Sc4InGaN2 (space group P-6m2)
functional: LDA
formation energy: -1.4 eV/atom

tetragonal V5Mn4Ga (space group P4/mmm)
functional: r²SCAN
states at the Fermi level: 0.73 per eV per atom

La2Co3ZnGe4 (space group P-4m2)
functional: r²SCAN
net magnetic moment: 0.0 μB/atom

trigonal InGeS3 (space group P-31m), hole carriers
functional: r²SCAN + spin-orbit coupling
Seebeck coefficient at 900 K (doping 1e+18 per cm³): 739 μV/K
Seebeck coefficient at 900 K (doping 1e+19 per cm³): 542 μV/K
Seebeck coefficient at 900 K (doping 1e+20 per cm³): 343 μV/K
Seebeck coefficient at 900 K (doping 1e+21 per cm³): 146 μV/K

tetragonal CaMg4Rh2 (space group P42/mnm)
functional: r²SCAN
reflectance (450 nm): 58 %
reflectance (550 nm): 63 %
reflectance (633 nm): 65 %
reflectance (650 nm): 65 %

tetragonal NaLiBeGeSe4 (space group I-4), -0.5% uniaxial strain along [001]
functional: HSE06
mean transverse strain: 0.170 %

hexagonal SrAg5 (0001)/orthorhombic CaNb2O4 (010) junction
functional: r²SCAN+rVV10
shortest distance across: 2.95 Å
interface dipole: 1.69 eV

trigonal RuCuAl (space group P-3m1)
functional: HSE12
calculated band gap: 0.0 eV

amorphous Si77B23 oxynitride with 23% N
functional: r²SCAN+rVV10
remark: a learned potential made the glass
longitudinal speed of sound: 6.50 km/s
transverse speed of sound: 3.84 km/s

β-Ga2O3/β-Al0.75In0.25GaO3 heterostructure grown on β-Al0.75In0.25GaO3(−201)
functional: a dielectric-dependent hybrid + spin-orbit coupling
electron barrier from the first layer into the second: 0.546 eV
calculated first layer's gap: 5.038 eV
calculated second layer's gap: 5.516 eV

orthorhombic InVO4 (indium orthovanadate) (space group Cmcm)
functional: PET-MAD-S 1.6 (machine-learned potential)
volume: 14 Å³/atom
experimental value: volume 13.53 Å³/atom (diffraction)

a-Ti18.7Ta12.5O68.8
functional: r²SCAN with HSE06's shift
remark: a learned potential made the glass
calculated Tauc gap: 4.152 eV
refractive index at 633 nm: 2.260

Cr3Ti5O16 (space group Cm)
functional: r²SCAN+U
largest atomic moment: 1.82 μB
magnetisation: 0.29 T
lead of parallel spins over the best other order: 7 meV per magnetic atom

BaTeO3 (space group P21/m), La on Ba's site, in the growth that favours it most
functional: r²SCAN with HSE06 band edges
formation energy with Fermi level in mid gap: 0.02 eV

Sb4(P2Se6)3 (space group P21/c)
functional: r²SCAN+rVV10
elastic constant (C44): 10.0 GPa
elastic constant (C55): 14.6 GPa
elastic constant (C66): 18.8 GPa
elastic constant (C15): 3.1 GPa
elastic constant (C25): 1.7 GPa
elastic constant (C35): 2.6 GPa

monoclinic NaTl2GaI4 (space group P2/m)
functional: HSE06
calculated least direct gap: 2.26 eV
calculated band gap with spin-orbit coupling: 1.96 eV
calculated least direct gap with spin-orbit coupling: 2.03 eV